First-principles data

PET-OMAD-S (machine-learned potential) run on K2AlH5 (space group P4/mmm, No. 123) finished: B0 = 19 GPa
DFT-r2SCAN run on PdBe2 (space group Pnma, No. 62) finished: shear modulus μ = 91 GPa, modulus of elasticity = 231 GPa
r2SCAN with HSE06 band edges run on film of largely disordered Cd on a-ZrO2, with 2 interfacial O atoms per nm² (remark: a learned potential made the glass; doubtful) finished: hole barrier height = 3.446 eV
DFT-r2SCAN run on Zr4CuC2S (space group P-6m2, No. 187) finished: V/N = 15.8 Å^3/atom
PET-OMat-S (machine-learned potential) run on MgCo2Pd9 (space group I4/mmm, No. 139) finished: VRH shear modulus G = 55.01 GPa, Young's modulus (Voigt–Reuss–Hill average) = 146.5 GPa, elastic modulus C11 = 238.3 GPa, elastic modulus C12 = 69.98 GPa, elastic modulus C13 = 124.8 GPa, elastic modulus C33 = 186.7 GPa
r2SCAN+U run on trimanganese tellurate (space group R-3, No. 148) finished: θCW = -79 K [measured: Curie-Weiss temperature -120 K]
BEEF-vdW run on Ti8Mo2NiPt (space group I4/mmm, No. 139) finished: V/N = 15.9 Å^3/atom
r2SCAN+rVV10 run on CuSbTe (space group C2/m, No. 12) finished: C_abs/V of a small sphere in water (400–700 nm) = 9.5 μm²/μm³, C_abs/V of a small sphere in water (700–1350 nm) = 1.9 μm²/μm³